First-principles data

Calculations on ReN2 [P21/c] with r²SCAN yield a C46 of 36.2 GPa.
With r2SCAN+rVV10, we obtain for BaPdSnBi [Cmcm] (remark: metallic, and in good metals electrons carry most of the heat) a ratio of bulk modulus to shear modulus of 2.48, a vl of 3.27 km/s, a transverse acoustic velocity of 1.68 km/s, a mean sound speed of 1.88 km/s, a θD of 182 K and a minimum lattice thermal conductivity κ_min of 0.39 W m⁻¹ K⁻¹.
Calculations on HfTa2Ga4 [I4/mmm] with r²SCAN yield a 5d orbital population per Hf atom (occupied states) of 3.0, a DOS-weighted average of E − EF over occupied Hf 5d states of -2.26 eV, a 5d orbital population per Ta atom (occupied states) of 4.2, a DOS-weighted average of E − EF over occupied Ta 5d states of -2.55 eV, a 4s orbital population per Ga atom (occupied states) of 1.0 and a DOS-weighted average of E − EF over occupied Ga 4s states of -7.53 eV.
Calculations on NaAl4Mo3Re4O27 [Pmc21] with r²SCAN yield a mass density of 5.26 g/cm3, a ΔE vs. competing phases of 69 meV/atom, an energy of cohesion of 5.79 eV atom⁻¹ and a density of states at the Fermi level of 0.08 per eV per atom.
With HSE06, we obtain for TlI3 [Pnma] an ε∞ of 6.29, a refractive index n of 2.51, a Δn of 0.726, a below-bandgap Fresnel reflectance of 0.185 and an electronic polarizability of 24.0 Å³ per formula unit.
With r²SCAN, we obtain for a (110) slab of NiRu2Ga3 [Cmmm] (terminated by Ni over Ga) a work function of 4.32 eV.
With r2SCAN+U, we obtain for Ba2TaWO6 [Fm-3m] a ΔE to next VB (same spin) of 0.46 eV.
Calculations on a F-for-O substitution in In(SeO3)(OH) [P-1] (crystallographic site 2i, (x, y, z) = (0.35, 0.88, 0.31)) with HSE06 (remark: further charges may be stable) yield an ε(+/0) − Ev of 3.48 eV, an Ec − ε(+/0) of 1.69 eV, an ε(0/-) − Ev of 3.49 eV and an Ec − ε(0/-) of 1.68 eV.
Calculations on a (021) slab of AsTeS3 [P21/c] (terminated by S over S and As2S) with r2SCAN+rVV10 yield a work function of 5.36 eV.
Calculations on ZrNiCu [I4mm] with MACE-MPA-0 (machine-learned potential) yield an E_form of -0.31 eV atom⁻¹.
With r2SCAN+rVV10, we obtain for the (100) surface of Ba2YInS5 [Cmc21] (ending in Ba2YInS5 over Ba2YInS5) an occupied surface-state level above the bulk VBM of 0.29 eV and an average surface stress (fxx + fyy)/2 (positive in tension) of 0.0 N/m.
Calculations on Rb4SSe [P4/mmm] (biaxially strained by -0.5% in the (001) plane) with PET-MAD-S 1.6+D3(BJ) (machine-learned potential) yield a wavenumber of the lowest-lying optical phonon at the Brillouin zone centre (negative if imaginary) of 54.38 cm-1.
With r2SCAN+rVV10, we obtain for CsNaLiAs [P21/m] an E_form of -0.60 eV atom⁻¹.
With r²SCAN, we obtain for a (10-10) slab of hexagonal K2SiF6 [P63mc] (terminated by half a plane of K over F) a K surface-atom displacement along the outward normal, referenced to the slab center of -0.32 Å.
With r²SCAN, we obtain for ScHf3Ge4 [Pm] a Vzz(Sc) of 0.80 ×10²¹ V/m², an EFG asymmetry (Sc) of 0.32, a modulus of the scandium nuclear quadrupole coupling e²Qq/h of 4.28 MHz and a highest zero-field quadrupole resonance frequency of the Sc nuclei of 0.907 MHz.
With PBEsol, we obtain for Zr5VC6 [C2/m] (biaxially strained by -0.75% in the (001) plane) a calculated electronic band gap of 0.00 eV.
Calculations on TiNb2Ir3 [Cmmm] with r²SCAN yield a D(EF) of 0.83 per eV per atom.
With r2SCAN+rVV10, we obtain for Zn3In2Te6 [R3] a cell volume per atom of 31.5 A^3/atom.
With PET-OMAD-S (machine-learned potential), we obtain for Ga2AlPAs2 [Imm2] a G_VRH of 38.17 GPa, a polycrystalline Young's modulus (Hill) of 96.83 GPa, a ν (Hill average) of 0.269, a Vickers hardness (empirical model) of 5.763 GPa, an aggregate compressional wave velocity VP of 5.242 km/s and a vt (polycrystal) of 2.949 km/s.
Calculations on K2TlAsF6 [P1] with r²SCAN yield a calculated minimum direct band gap with spin-orbit coupling of 4.53 eV.
Calculations on interstitial Na in NaErS2 [R-3m] with HSE06 (remark: 4f levels left out) yield an ε(+/0) − Ev of 3.20 eV and an Ec − ε(+/0) of 0.05 eV.
Calculations on Hf2WSe4Te2 [P3m1] with r2SCAN+rVV10 yield an E_form of -0.92 eV atom⁻¹.
With r2SCAN+rVV10, we obtain for Lu (0001) on top of NdPt2 (111) a work of separation (WoS) of 3.30 J m⁻², a closest atomic contact across the interface of 2.63 Å and a CPD of -0.589 eV.
With r²SCAN, we obtain for Np2Rh2In [P4/mbm] an E_form of -0.69 eV atom⁻¹.
Calculations on Cs4RbKBi2 [P-6m2] with HSE06 yield a calculated minimum direct energy gap of 0.60 eV, a calculated band gap with SOC of 0.11 eV and a calculated minimum direct band gap with spin-orbit coupling of 0.11 eV.
Calculations on Ba2InTaO6 [Fm-3m] with PET-MAD-S 1.6 (machine-learned potential) (remark: without LO-TO splitting) yield a highest Γ-point phonon frequency of 810 cm-1.
Calculations on ZnAl2VO6 [C2/c] with r2SCAN+U yield a Curie temp. of 9.2 K, a magnetic transition temperature from mean-field theory (MFT) of 17 K, a ΘCW of 17 K, a width of the magnon spectrum of 17 meV, a spin-wave stiffness constant D of 21 meV Å² and an exchange stiffness constant of 0.08 pJ/m.
With r²SCAN, we obtain for α-NaFeO2 (remark: not the ground state) a cell volume per atom of 10.5 A^3/atom. As measured, NaFeO2 (Pna21) has a volume of 13.60 Å³/atom (diffraction).
Calculations on ScInGaN3 [P3m1] (at 6 GPa) with PBEsol yield a wavenumber of the lowest-lying optical phonon at the Brillouin zone centre (negative if imaginary) of 119.9 cm-1, an orientation-averaged phonon thermal conductivity at 300 K of 8.820 W m⁻¹ K⁻¹, a κL (⊥ c, 300 K) of 9.098 W m⁻¹ K⁻¹, a c-axis lattice thermal conductivity at 300 K of 8.263 W m⁻¹ K⁻¹ and a Tr(κL)/3 at 300 K with zero isotopic mass variance of 8.847 W m⁻¹ K⁻¹.
With HSE06, we obtain for MgSe2 [P63/mmc] a calculated minimum direct energy gap of 0.84 eV, a calculated band gap with SOC of 0.70 eV and a calculated minimum direct band gap with spin-orbit coupling of 0.70 eV.
With r2SCAN+rVV10, we obtain for C18H15ClO4 [P21] an electron effective mass for density of states calculations of 8.1 mₑ, a Nc at 300 K of 5.8e+20 per cm³, a CB1–CB2 separation of 0.00 eV, a hole density-of-states effective mass of 21 mₑ, an effective density of states for holes at T = 300 K of 2.3e+21 per cm³ and an E(VB) − E(VB−1) of 0.00 eV.
With r2SCAN+rVV10, we obtain for Rb6ZnS4 [P63mc] a hull distance of 0.0 meV/atom, an energy of cohesion of 2.98 eV atom⁻¹ and a mass density of 3.36 g/cm3.